r2SCAN gives HgZn2SeTe2 (Imm2, No. 44) (+1% strain along the [010] axis, no transverse cell relaxation) a lowest zone-centre optic mode frequency (negative when imaginary) of 27.03 1/cm.

r2SCAN gives HfFeRuSi (F-43m, No. 216) a maximum longitudinal piezoelectric modulus e of 0.32 C m⁻², a maximum longitudinal piezoelectric coefficient d33* of 1.5 pC/N, a largest piezoelectric shear constant d of 2.6 pC/N, a hydrostatic piezoelectric strain coefficient (magnitude) of 0.0 pC/N, a largest longitudinal piezoelectric voltage constant of 3.4 mV m/N and a (k_t²)_max of 0.1 %.

r²SCAN + SOC gives p-type carriers in HgCd3S4 (P-43m, No. 215) (remark: The undoped crystal's own electrons and holes change the coefficient by 10 μV/K or more up to 10¹⁸ per cm³ at 900 K, and the second set's often at heavier doping and lower temperature too. Those values hang on the gap, and on giving electrons and holes the same relaxation time. r2SCAN usually makes a gap too narrow. HSE06 gives these bands a gap of 1.65 eV) a thermoelectric power (TEP) at 900 K with doping of 1e+18 per cubic centimetre of 714 μV/K, a thermoelectric power (TEP) at 900 K with doping of 1e+19 per cubic centimetre of 540 μV/K, a thermoelectric power (TEP) at 900 K with doping of 1e+20 per cubic centimetre of 343 μV/K and a thermoelectric power (TEP) at 900 K with doping of 1e+21 per cubic centimetre of 160 μV/K.

PBE gives CoBr2 (P-3m1) a Co spin moment of 2.43 Bohr magnetons. In experiments on it, the ordered moment is 2.8 μB (for Co, neutron diffraction).

HSE06 + SOC gives PtGeSe3 (C2/m, No. 12) a ratio of electrical conductivity to relaxation time at 900 K without doping of 0.0011 ×10¹⁸ per Ω m s.

r²SCAN+U gives Ca2MoO4F (C2/m, No. 12) a Pugh's ratio B/G of 1.63, a longitudinal sound velocity of 6.55 km/s, a vt of 3.80 km/s, a mean acoustic wave velocity of 4.22 km/s, a θ_Debye of 550 K and a minimum lattice contribution to the thermal conductivity of 1.5 W/(m·K).

r²SCAN+rVV10 predicts that LiAgSnBr4 (Imma, No. 74) has an electron effective mass me* along the b direction of 0.33 mₑ, an electron effective mass along the a axis of 0.79 mₑ and a c-axis electron effective mass of 0.86 mₑ.

r²SCAN+rVV10 gives non-crystalline SiGeAlOx (Si:Ge:Al = 56:24:20) (remark: a learned potential made the glass; this method failed its lab check; its conductivities tend to be low) an Allen–Feldman κ at 600 K of 0.848 W/(m·K).

r2SCAN predicts that a (110) slab of Al2SiTe (I-42d, No. 122) has an E_vac − E_CBM (semilocal DFT) of 3.85 eV and a depth of the valence band maximum below the vacuum level in semilocal DFT of 5.14 eV.

r2SCAN gives europium digermanide (I4/mmm, No. 139) a lowest zone-centre optic mode frequency (negative when imaginary) of 108.5 1/cm.

r²SCAN with HSE06 band edges predicts that zirconium substituting for lanthanum in La2Cu2O2TeS (P4mm, No. 99) (1b position, fractional coordinates 0.5, 0.5, 0.27) (remark: further charges may be stable) has a trap level Et − Ev (0/+1) of 1.68 eV and a trap depth Ec − Et (0/+1) of 0.62 eV.

r2SCAN gives Li2U4W4O25 (C2/c) a theoretical band gap Eg of 2.42 eV.

LDA gives Ga2BAlN3As (Pm, No. 6) a volume of 11.6 Å³ per atom.

r2SCAN gives Nb2CoPt9 (P4/mmm) a theoretical band gap Eg of 0.00 eV.

r2SCAN gives ZrNbMoN2 (P4/nmm, No. 129) a density of 8.31 g/cm³, a cohesive energy of 6.74 eV atom⁻¹ and a N(EF) of 0.377 per eV per atom.

SevenNet-l3i5 (machine-learned potential) gives CaWO4 (I41/a) (+3% uniaxial strain along [001]) a lowest zone-centre optic mode frequency (negative when imaginary) of 64.97 1/cm.

HSE06 predicts that CaLa7Mn8O24 (Pm, No. 6) has a theoretical band gap Eg of 0.00 eV.

r2SCAN gives YB12H12 (C2/c, No. 15) an average electron effective mass of 1.50 mₑ.

r2SCAN gives rhodium trifluoride (R-3c, No. 167) (T = 300 K) a cutoff frequency for 50% of the phonon heat transport in 100 nm grains of 97 1/cm and a cutoff frequency for 90% of the phonon heat transport in 100 nm grains of 187 1/cm.

r²SCAN+rVV10 predicts that tetragonal NbGa3(001) on cubic strontium titanate (100) (remark: this method failed a lab check: work of separation) has a work of separation of 2.17 J/m2.

r²SCAN + SOC gives Cu2SnSeS2 (Cmc21) (remark: The undoped crystal's own electrons and holes change the coefficient by 10 μV/K or more up to 10¹⁹ per cm³ at 300 K, up to 10²⁰ at 600 K and up to 10²⁰ at 900 K, and the second set's often at heavier doping and lower temperature too. Those values, of which some even have their sign reversed, hang on the gap, and on giving electrons and holes the same relaxation time. r2SCAN usually makes a gap too narrow. HSE06 gives these bands a gap of 0.60 eV) a 300 K thermoelectric power (TEP) without doping of -61 μV/K, a 600 K thermoelectric power (TEP) without doping of -57 μV/K and a 900 K thermoelectric power (TEP) without doping of -63 μV/K.

r²SCAN + SOC predicts that Li4TiF7 (Imm2, No. 44) has a spin contribution to the magnetization of 0.08 T.

r2SCAN gives LaIrPtIn5 (Imm2, No. 44) a real permittivity ε′ at 633 nm of -2.0 and an Im(ε) at 633 nm of 21.

r2SCAN gives Mg6CdZnO8 (P4/mmm, No. 123) an upper limit of the phonon spectrum of 691 1/cm, a highest Γ-point LO phonon wavenumber of 686 1/cm, a phonon band centre of 343 1/cm, a Debye characteristic temperature from the first moment of the phonon spectrum of 659 K, a width of the largest phonon bandgap of 23 1/cm and a vibrational zero-point energy of 63.9 meV atom⁻¹.

r²SCAN with HSE06 band edges predicts that O on N's site in MgB9N (R-3m) (remark: further charges may be stable) has a trap level Et − Ev (0/+1) of 2.34 eV and a trap depth Ec − Et (0/+1) of 0.03 eV.

r2SCAN predicts that LaYO3 (Ibca) (at 300 K) has a cutoff frequency for 50% of the phonon heat transport of 45 1/cm and a cutoff frequency for 90% of the phonon heat transport of 124 1/cm.

r2SCAN gives Mn2Rh5ZnB2 (P4/mbm) an EFG asymmetry parameter η at the B site of 0.18, a magnitude of CQ(B) of 0.421 MHz and a highest NQR transition frequency for B of 0.211 MHz.

optB88-vdW predicts that BaAg2F8 (I422) has a volume of 17.7 Å³ per atom.

r2SCAN predicts that PbMgO3 (R3c) (at 600 K) has a cutoff frequency for 50% of the phonon heat transport of 59 1/cm and a cutoff frequency for 90% of the phonon heat transport of 125 1/cm.

r2SCAN predicts that Ti5Ge2As2 (Cmce, No. 64) (remark: metallic, and in good metals electrons carry most of the heat) has a Pugh's ratio B/G of 2.15, a longitudinal sound velocity of 6.06 km/s, a vt of 3.25 km/s, a mean acoustic wave velocity of 3.63 km/s, a θ_Debye of 427 K and a minimum lattice contribution to the thermal conductivity of 1.1 W/(m·K).

r²SCAN+rVV10 predicts that Cs3InS3 (C2/m, No. 12) (T = 300 K) has a cutoff frequency for 50% of the phonon heat transport of 18 1/cm and a cutoff frequency for 90% of the phonon heat transport of 71 1/cm.

r2SCAN predicts that RbLa(CO3)2 (C2/c, No. 15) has a C 2p electron count per atom (filled states) of 1.4, an occupied C 2p band center relative to the valence band maximum of -5.72 eV, an O 2p electron count per atom (filled states) of 4.7 and an occupied O 2p band center relative to the valence band maximum of -2.89 eV.